Calculated properties

At the r²SCAN+rVV10 level, Mn2S3SeSn (space group Amm2, no. 38) shows a volumetric mass density of 4.71 g/cc, a formation energy with respect to competing phases of 18 meV per atom and an energy of cohesion of 4.01 eV atom⁻¹.
As measured, Li2CO3 (C2/c) has a volume of 9.73 Å³/atom (diffraction). According to r²SCAN+rVV10, monoclinic dilithium carbonate has a volume per atom of 9.7 Å^3/atom.
At the AM05 level, C2HfSn (space group P-4m2, no. 115) shows a conduction-band effective mass of 0.30 mₑ.
Experiment gives unstrained CaMg2Sb2 (P-3m1) a thermal conductivity of 4.55 W/(m K) (polycrystal, 295 K, laser flash). According to GGA-PBEsol, CaMg2Sb2 (space group P-3m1, no. 164) (biaxial ε_∥ = -0.5%, (0001) plane) has a softest optical mode frequency at q = 0 (negative if unstable) of 78.19 cm^-1, a lattice thermal conductivity at 300 K, averaged over x, y and z of 5.203 W m-1 K-1, a κ_lat ⊥ c at 300 K of 5.162 W m-1 K-1, a κ_L,c(300 K) of 5.285 W m-1 K-1 and an isotropic average of the lattice thermal conductivity tensor at 300 K in the absence of isotopic disorder of 5.261 W m-1 K-1.
At the GGA-PBEsol level, fluorite-type silicon(IV) oxide shows a relative energy (rutile phase = 0) of 1069 meV per atom.
According to r²SCAN, ZrC (zirconium(IV) carbide) (space group Fm-3m, no. 225) (lattice parameters set to TaC values) has an electronic density of states near the Fermi level (within about 0.2 eV) of 0.122 states/eV per atom, a Drude plasma energy ħω_p averaged over directions of 3.447 eV and a (ρλ)_avg over directions of 29.41 10⁻¹⁶ Ω m².
At the r²SCAN level, BaMgO5Y2 (space group Immm, no. 71) shows a total magnetic moment per atom of 0.00 μB per atom.
At the GGA-PBEsol level, wurtzite GeC (space group P63mc) (-1% biaxial strain in the (0001) plane) (remark: without LO-TO splitting) shows a highest phonon wavenumber at q = 0 (without LO–TO splitting) of 772 cm^-1.
At the r²SCAN level, AsHNiSc (space group P4/nmm, no. 129) shows a volumetric mass density of 6.13 g/cc, a formation energy with respect to competing phases of 29 meV per atom, an energy of cohesion of 4.27 eV atom⁻¹ and a N(E_F) of 0.48 per eV per atom.
At the HSE06, on the structure from r²SCAN level, BiF6OTa (space group P2_1, no. 4) shows an ε_∞ (HSE06) of 2.67.
According to VASP (PBEsol with hybrid band edges), GaAs with a GaSb content of 50% and zinc doping of 10^16.4 cm⁻³, for a growth temperature of 550 °C and an anion share of 0.3 (remark: an upper limit) has a log₁₀(compensating charge density/cm⁻³) of 12.
According to HSE06@PBE, Ga6Se5S (space group Cm) has a calculated minimum vertical band gap of 1.826 eV.
When Mn2O3 (Ia-3) is measured, the cohesive energy is 2267.9 kJ/mol (enthalpy of atomisation at 298 K). When Mn2O3 (phase not stated) is measured, the density is 4940 kg/m³, or 4.94 g/cm³. At the r²SCAN level, Mn2O3 (manganic oxide) (space group R-3, no. 148) shows a volumetric mass density of 5.23 g/cc, a formation energy with respect to competing phases of 6 meV per atom and an energy of cohesion of 5.06 eV atom⁻¹.
According to r²SCAN+rVV10, BaN2Si (space group Cmce, no. 64) has a volumetric mass density of 5.33 g/cc, a formation energy with respect to competing phases of -134 meV per atom and an energy of cohesion of 5.61 eV atom⁻¹.
According to GW (G0W0 from PBE), GaIn2N3 (space group I4/mmm, no. 139) has a calculated band-gap energy of 0.82 eV.
At the GGA-PBE level, Au3CsGe3La2 (space group P-6m2, no. 187) shows a volumetric mass density of 8.17 g/cc, a formation energy with respect to competing phases of 53 meV per atom, an energy of cohesion of 3.92 eV atom⁻¹ and a N(E_F) of 0.78 per eV per atom.